Calculated properties

Compound & Symmetry & Functional & Mean hole mass [mₑ] & expt. \\
\hline
3R-S$_2$W & R3m, rhombohedral & r²SCAN+D4, averaged at 300 K & 0.68 & S2W (single-layer 2H, P63/mmc): hole mass = 0.45 m_e (monolayer, doped, 85 K, ARPES) \\